Simulation summary

rock-salt NdN, mobile electrons by r2SCAN+SOC (remark: The undoped crystal's own electrons and holes change the coefficient by 10 μV/K or more up to 10¹⁸ per cm³ at 300 K, up to 10¹⁹ at 600 K and up to 10²⁰ at 900 K, and the second set's often at heavier doping and lower temperature too. Those values hang on the gap, and on giving electrons and holes the same relaxation time. r2SCAN usually makes a gap too narrow. In the DFT code and without spin-orbit coupling, HSE06 gives these bands a gap of 0.58 eV) => Seebeck coefficient at 900 K (doping 1e+18 per cm³) -36 μV/K, Seebeck coefficient at 900 K (doping 1e+19 per cm³) -50 μV/K, Seebeck coefficient at 900 K (doping 1e+20 per cm³) -118 μV/K
orthorhombic LaFe$_{2}$AsN (space group Cmcm, no. 63), (1 0 0) face, outermost layer LaFe$_{2}$AsN, subsurface LaFe$_{2}$AsN by DFT (r2SCAN) => surface energy 1.34 J/m²
orthorhombic Cu$_{2}$CdGeS$_{4}$ (space group Fmm2, no. 42) by hybrid DFT (HSE06) => volume 20.1 Å³ per atom [experiment: Cu2CdGeS4 (Pmn21): volume = 19.85 Å³/atom (diffraction)]
Hf2CO2 (space group C2/m) by r2SCAN+rVV10 => calculated band gap 0.99 eV
trigonal Bi$_{2}$In$_{4}$S$_{9}$ (space group P-3c1, no. 165), substitutional nitrogen impurity at the sulfur site, Wyckoff position 12g (0.03, 0.38, 0.92), chemical potential limit giving the lowest defect formation energy by r2SCAN with HSE06 band edges (remark: further charges may be stable) => formation energy with Fermi level in mid gap 2.74 eV
CH5N3 (space group P212121) by r2SCAN+rVV10 => electron mass (along c) 0.65 m_e, electron mass (along a) 1.0 m_e, electron mass (along b) 1.8 m_e
triclinic C$_{4}$H$_{4}$AlI$_{3}$N$_{2}$ (space group P-1, no. 2) by DFT (LDA) (remark: doubtful: it includes the strain energy of another functional's geometry) => formation energy -0.41 eV per atom
beta-Ag$_{2}$CdI$_{4}$ (space group I-42m, no. 121) by hybrid DFT (HSE06) => calculated band gap 2.82 eV
Mn2Fe5Al (space group P4/mmm), double counting: fixed, bands: pbesol, kelvin: 300 by PBEsol+DMFT at 300 K with a fixed double counting => magnetic ions' share of the states at the poorer edge of the gap by DMFT, taken as 0 if there is no gap or a wide band sets it 0.00 %
monoclinic SrNi$_{2}$P$_{3}$ (space group P2$_{1}$/c, no. 14) by r2SCAN shifted to the HSE06 gap => calculated onset above band gap 0.12 eV, onset of direct absorption at 10 per μm 0.73 eV, direct absorption at 589 nm 42 per μm, efficiency of an ideal solar cell 0.5 μm thick by direct absorption 9.1 %
orthorhombic NbWB$_{3}$ (space group Cmcm, no. 63) by DFT (r2SCAN) => reflectance (450 nm) 56 %, reflectance (550 nm) 66 %, reflectance (633 nm) 69 %, reflectance (650 nm) 70 %
orthorhombic V$_{4}$CuNi$_{3}$ (space group Fmm2, no. 42), under biaxial strain of -0.75% in the (001) plane by DFT (r2SCAN) => longest distance from Cu to its first shell of neighbours 2.669 Å, strain normal to the (001) plane 0.647 %
LaGaSe2 (space group Cm) by r2SCAN+rVV10 and r2SCAN => largest shear thickness coupling k2 1.3 %, largest clamped film e31f 0.47 C/m², largest harvesting figure 1.1 GPa
Li2TeO3 (space group C2/c), holes by HSE06+SOC => Seebeck coefficient at 300 K (doping 1e+18 per cm³) 721 μV/K, Seebeck coefficient at 300 K (doping 1e+19 per cm³) 522 μV/K, Seebeck coefficient at 300 K (doping 1e+20 per cm³) 324 μV/K, Seebeck coefficient at 300 K (doping 1e+21 per cm³) 131 μV/K
tetragonal Gd$_{3}$Lu$_{4}$ScH$_{8}$O$_{8}$ (space group P-4m2, no. 115) by r2SCAN+U ΔSCF, scaled to measurement => estimated energy of Ce³⁺'s lowest 4f-5d absorption 1.92 eV
monoclinic Sr$_{3}$Al$_{4}$Si$_{2}$ (space group C2/m, no. 12) by DFT (r2SCAN) => formation energy -0.41 eV per atom
tetragonal FeCo$_{2}$Pt (space group I-4m2, no. 119) by DFT (r2SCAN) => interband ε2 (0.5 eV) 73, interband ε2 (0.75 eV) 39, interband ε2 (1 eV) 33, interband ε2 (1.25 eV) 25, interband ε2 (1.5 eV) 24, interband ε2 (2 eV) 25
SrSeO3 (space group P21/m), holes by HSE06+SOC => Seebeck coefficient at 300 K (doping 1e+18 per cm³) 675 μV/K, Seebeck coefficient at 300 K (doping 1e+19 per cm³) 477 μV/K, Seebeck coefficient at 300 K (doping 1e+20 per cm³) 282 μV/K, Seebeck coefficient at 300 K (doping 1e+21 per cm³) 110 μV/K
monoclinic K$_{2}$CeSi$_{6}$O$_{15}$ (space group C2/c, no. 15) by DFT (r2SCAN) => field gradient Vzz (K) 1.18 ×10²¹ V/m², field gradient's asymmetry (K) 0.51, quadrupole coupling size (K) 1.72 MHz, highest NQR line (K) 0.897 MHz, field gradient Vzz (Ce) 8.30 ×10²¹ V/m², field gradient's asymmetry (Ce) 0.28
orthorhombic Ca$_{2}$LaNi (space group Cmcm, no. 63) by DFT (r2SCAN) => magnetisation 0.043 T, spin polarisation at Fermi level 15 %
CuCrSnS4 (space group Imma) by DFT (r2SCAN) => rms displacement at 298 K (Sn, a) 0.088 Å, rms displacement at 298 K (Sn, b) 0.076 Å, rms displacement at 298 K (Sn, c) 0.080 Å, rms displacement at 298 K (S, a) 0.079 Å, rms displacement at 298 K (S, b) 0.080 Å, rms displacement at 298 K (S, c) 0.079 Å
Ba3In2As4 (space group C2/m) by DFT (r2SCAN) => volume 32.0 Å³ per atom
ZnSi$_{0.25}$Sn$_{0.75}$P$_{2}$ (space group I-42d, no. 122), statistically disordered mixed crystal by hybrid DFT (HSE06) => calculated band gap 1.94 eV
hexagonal Eu$_{2}$O$_{3}$ by DFT (r2SCAN) => mean electron effective mass 18.00 electron masses
CaCl$_{2}$(010) on a Si(111) substrate, fit 2 by r2SCAN+rVV10 => shortest distance across 2.18 Å
monoclinic Sc$_{5}$Se$_{7}$ (space group C2/m, no. 12) by DFT (r2SCAN) => bulk modulus 74 GPa
tetragonal Ca$_{2}$HgNBi (space group P4/mmm, no. 123) by TM => volume 22.2 Å³ per atom
monoclinic BaAl$_{2}$Si$_{2}$O$_{8}$ (space group P2$_{1}$/c, no. 14), positive charge carriers (holes) by HSE06+SOC (remark: The holes are so heavy that they may hop rather than move in bands, which the calculation assumes) => Seebeck coefficient at 900 K (doping 1e+18 per cm³) 863 μV/K, Seebeck coefficient at 900 K (doping 1e+19 per cm³) 664 μV/K, Seebeck coefficient at 900 K (doping 1e+20 per cm³) 466 μV/K, Seebeck coefficient at 900 K (doping 1e+21 per cm³) 267 μV/K
triclinic BaZnSi$_{3}$O$_{8}$ (space group P-1, no. 2), mobile electrons by HSE06+SOC => highest power factor over relaxation time (300 K) 2.9 ×10¹⁰ W/(m K² s), highest power factor over relaxation time (600 K) 8.0 ×10¹⁰ W/(m K² s), highest power factor over relaxation time (900 K) 14 ×10¹⁰ W/(m K² s)
C2/m Ni3Sn4(001) on Pm-3m Mg3NF3(100) by r2SCAN+rVV10 (remark: this method failed a lab check: work of separation) => work of separation 0.68 J/m²
monoclinic Al$_{4}$BNPAs$_{3}$ (space group Cm, no. 8) by PET-MAD-S 1.6 (machine-learned potential) (remark: without LO-TO splitting) => highest zone-center phonon frequency 739 cm⁻¹
tetragonal Mn$_{3}$Al (space group I4/mmm, no. 139) by DFT (r2SCAN) => net magnetic moment 0.51 μB per atom